Computed values

| formula | space group | method | remark | result |
|---|---|---|---|---|
| FeNi₃B₂ | Fmm2, no. 42 | PBEsol | - | magnetic moment 0.30 μB/atom |
| Nb3W5 | Pmm2 | HSE06 | - | formation energy 0.09 eV/atom |
| Nb3Ir5 | Cmmm | r2SCAN | - | mean Bader charge (Nb) 1.41 e; mean Bader charge (Ir) -0.85 e |
| MnSiN₂ | P6₃/mmc, no. 194 | PBEsol+DMFT | not the ground state | largest lasting moment of a d shell in the paramagnet 2.884 μB; largest instantaneous moment of a d shell 3.142 μB |
| Fe₃Co₄Si | I4/mmm, no. 139 | r2SCAN | metallic, and in good metals electrons carry most of the heat | bulk over shear modulus 1.72; longitudinal sound speed 6.82 km/s; transverse sound speed 3.90 km/s; mean sound speed 4.34 km/s; Debye temperature 577 K; minimum lattice thermal conductivity 1.6 W/(m K) |
| TaIBr3 | Immm | r²SCAN+rVV10 | - | electron mass (along c) 1.9 m_e; electron mass (along a) 1.9 m_e; electron mass (along b) 3.0 m_e |
| TlBSe4 | C2/c | r²SCAN+rVV10 | - | calculated least direct gap with spin-orbit coupling 1.59 eV |
| (NH₄)₂Mg₃(SO₄)₃(OH)₂·2H₂O | Cmc2₁, no. 36 | a hybrid's calculation of manganese's light (HSE06 ΔSCF on r²SCAN+U's structure, scaled to measurement) | - | energy of Mn²⁺'s emission 2.017 eV |